Calculated properties

Task: estimate the r2SCAN+rVV10 result for CsBaBiI6 [P312].
Answer: electric field gradient V$_{zz}$ at I 35.3 ×10²¹ V/m², iodine electric field gradient (EFG) asymmetry parameter 0.26, I quadrupolar coupling constant C$_{Q}$ (absolute value) 588 MHz and highest nuclear quadrupole resonance frequency of iodine 174 MHz

Task: estimate the r2SCAN with HSE06 band edges result for a substitutional nickel impurity at the magnesium site in Ca$_{2}$Mg$_{2}$GeSi [P4mm].
Answer: unpaired-spin count for q = 0 2, unpaired-spin count for q = -1 1 and unpaired-spin count for q = -2 0.00

Q: What does r2SCAN meta-GGA give for V$_{5}$Ru$_{4}$Ir [P4/mmm]?
A: The unscreened plasma frequency is 4.33 eV, the r.m.s. Fermi speed is 3.30 ×10⁵ m/s, the product of resistivity and mean free path is 9.65 ×10⁻¹⁶ Ω m², the minimum plasma frequency is 2.67 eV, the largest principal plasma frequency is 4.95 eV and the resistivity–mean free path product along the best axis is 7.42 ×10⁻¹⁶ Ω m².

Q: What does r2SCAN and r2SCAN+rVV10 give for MgInAlSe4 [I-4]?
A: The electronic contribution to the dielectric constant is 5.40, the ionic contribution to the dielectric constant is 2.83, the n is 2.32, the double refraction is 0.036, the R (below E$_{g}$) is 0.159 and the electronic contribution to the polarizability is 26.7 Å³ per formula unit.

Q: What does r2SCAN meta-GGA give for pyrochlore yttrium dititanate?
A: The volume is 11.7 Å³/atom.
Experimentally, Y2Ti2O7 (Fd-3m) has a volume of 11.70 Å³/atom (293 K, diffraction).

Q: What does DFT (PBEsol) give for Cs$_{5}$CuO$_{2}$Te [P4/mmm]?
A: The C33 is 38.10 GPa, the C44 is 4.77 GPa, the Voigt-Reuss-Hill Poisson ratio ν$_{VRH}$ is 0.339, the polycrystalline longitudinal elastic wave velocity v$_{l}$ is 2.580 km s⁻¹, the aggregate shear-wave velocity V$_{S}$ is 1.275 km s⁻¹ and the Debye temperature from elastic constants is 128.8 K.

Task: estimate the HSE06 hybrid DFT result for Sc on Si's site next to interstitial C in 4H-SiC [P63mc].
Answer: trap level E$_{t}$ − E$_{v}$ (+/0) 1.58 eV, trap depth E$_{c}$ − E$_{t}$ (+/0) 1.56 eV, trap level E$_{t}$ − E$_{v}$ (0/-) 2.04 eV, trap depth E$_{c}$ − E$_{t}$ (0/-) 1.10 eV, trap level E$_{t}$ − E$_{v}$ (-/2-) 2.68 eV and trap depth E$_{c}$ − E$_{t}$ (-/2-) 0.46 eV

Q: What does r2SCAN+rVV10 give for PHSF2 [P21/c]?
A: The C46 is -1.1 GPa.

Q: What does r2SCAN meta-GGA give for LaPdSbO$_{6}$ [P$\bar{3}$1c]?
A: The energy above the hull (EAH) is 0.0 meV atom⁻¹, the cohesive energy of the solid is 4.98 eV atom⁻¹, the theoretical density is 6.19 g cm⁻³ and the DFT+SOC formation energy is -1.906 eV atom⁻¹.

Q: What does HSE06 hybrid DFT give for KLaPbF$_{6}$ [P3]?
A: The formation energy is -3.41 eV atom⁻¹.

Task: estimate the r2SCAN meta-GGA result for Sc$_{13}$Ni$_{2}$ [P$\bar{1}$].
Answer: formation energy -0.05 eV atom⁻¹

Q: What does PBEsol+SOC give for MnAgCuAl [F$\bar{4}$3m] ((001) in-plane biaxial strain of -2%)?
A: The total magnetic moment per atom is 0.90 μB/atom.

Task: estimate the r2SCAN+rVV10 with dielectric-dependent hybrid r2SCAN band edges result for ZnGeAs$_{2}$(110) (I$\bar{4}$2d) on an AlInP$_{2}$(112) (P$\bar{4}$m2) [zincblende (110)] substrate, fit 2 (remark: not checked against measurements).
Answer: barrier height for holes going from ZnGeAs$_{2}$ to AlInP$_{2}$ 0.85 eV and barrier height for electrons going from AlInP$_{2}$ to ZnGeAs$_{2}$ -0.54 eV

Q: What does r2SCAN meta-GGA give for VNiSi [Pnma]?
A: The calculated bandgap energy is 0.00 eV.

Q: What does G0W0 from r2SCAN give for Al$_{2}$Si$_{8}$C$_{9}$O [P2$_{1}$] (start: r²SCAN)?
A: The minimum direct G0W0 band gap (r2SCAN starting point) is 3.72 eV and the E$_{g}$,dir − E$_{g}$ (G0W0 on r2SCAN) is 0.09 eV.

Q: What does r2SCAN+rVV10 give for Rh$_{2}$Al$_{2}$Bi [C2/m]?
A: The formation energy is -0.87 eV atom⁻¹.

Q: What does r2SCAN+rVV10 give for Se$_{75}$As$_{19}$Ge$_{6}$ glass (remark: a learned potential made the glass; this method failed its lab check; its conductivities tend to be low)?
A: The AF thermal conductivity at 600 K is 0.145 W/(m K).

Task: estimate the r2SCAN shifted to the HSE06 gap result for Eu5SiO4Cl6 [C2/c].
Answer: long-wavelength limit of the optical refractive index n$_{∞}$ 1.84, electronic contribution to the dielectric constant 3.40, n(589 nm) 1.89, long-wavelength birefringence 0.018, Δn(589 nm) 0.020 and Abbe number 20

Q: What does DFT (PBEsol) give for PtCo$_{3}$ [Imm2]?
A: The lowest zone-center optical phonon frequency (negative if imaginary) is 131.4 cm-1.

Task: estimate the r2SCAN+rVV10 result for YRh$_{2}$(111) (Fd$\bar{3}$m)/Cu$_{3}$Au(111) (Pm$\bar{3}$m).
Answer: work of separation per unit area 3.26 J/m², minimum interfacial distance 2.61 Å and ΔΦ (YRh$_{2}$ relative to Cu$_{3}$Au) -1.36 eV

Q: What does HSE06+SOC give for free holes in LaBiO$_{3}$ [R$\bar{3}$]?
A: The 300 K Seebeck coefficient when doped to 1e+18 carriers per cubic centimeter is 673 μV K⁻¹, the 300 K Seebeck coefficient when doped to 1e+19 carriers per cubic centimeter is 475 μV K⁻¹, the 300 K Seebeck coefficient when doped to 1e+20 carriers per cubic centimeter is 281 μV K⁻¹ and the 300 K Seebeck coefficient when doped to 1e+21 carriers per cubic centimeter is 112 μV K⁻¹.

Task: estimate the DFT-LDA result for TiTeSe$_{2}$S$_{2}$ [P$\bar{1}$] ((100) in-plane biaxial strain of +2.4%).
Answer: electronic density of states near the Fermi level (within about 0.4 eV) 0.335 states/eV per atom, strain energy 6.941 meV atom⁻¹ and average in-plane normal stress (+ tensile, − compressive) 1.976 GPa

Q: What does DFT (PBEsol) give for SrCdWMoO$_{8}$ [I$\bar{4}$]?
A: The static dielectric constant κ is 13.6.

Q: What does HSE06 hybrid DFT give for a substitutional selenium impurity at the magnesium site in post-perovskite magnesium metasilicate (1-in-6 replacement)?
A: The unit-cell edge length a is 2.621 Å, the unit cell dimension b is 9.625 Å, the lattice parameter c is 7.500 Å, the average distance from the dopant site to its 8 nearest neighbors is 2.492 Å and the lattice volume change on a per-atom basis is 16.98 %.

Q: What does r2SCAN meta-GGA give for Co$_{13}$Ni$_{2}$ [P$\bar{1}$]?
A: The on-site magnetic moment m_Ni is 0.74 μB.

Task: estimate the r2SCAN meta-GGA result for NbPd$_{2}$ [Immm].
Answer: absolute ratio of negative- to positive-Grüneisen mode contributions to thermal expansion at 300 K, calculated with r²SCAN 0.00 % and α$_{V}$/3 at 300 K (r2SCAN, full QHA) 10.2 ppm/K

Task: estimate the vdW-DF-cx result for NdRuBr [C2/m].
Answer: formation energy -0.91 eV atom⁻¹

Q: What does r2SCAN shifted to the HSE06 gap give for In$_{6}$ReO$_{12}$ [R$\bar{3}$]?
A: The ordinary index n$_{o}$ at 589 nm (E ⊥ c) is 2.22 and the n$_{c}$(589 nm) is 2.02.

Q: What does r2SCAN+rVV10 give for Ba$_{2}$RuAuN [P4/mmm]?
A: The reflectance at a wavelength of 450 nm is 34 %, the reflectance at a wavelength of 550 nm is 46 %, the reflectance at a wavelength of 633 nm is 52 % and the reflectance at a wavelength of 650 nm is 52 %.

Q: What does DFT (PBEsol) give for L12 NbIr$_{3}$ ((001) in-plane biaxial strain of +1.5%)?
A: The volume is 14.9 Å³/atom.
As measured, unstrained NbIr3 (Pm-3m) has a volume of 14.75 Å³/atom (diffraction).

Q: What does r2SCAN+rVV10 give for RbGeBr$_{2}$Cl [P4/mmm]?
A: The effective mass of conduction electrons within the a–b plane is 0.14 m_e and the effective mass of electrons along the crystallographic c axis is 0.95 m_e.

Q: What does MS0 give for K$_{3}$RbCl$_{4}$F$_{4}$ [Amm2]?
A: The formation energy is -1.89 eV atom⁻¹.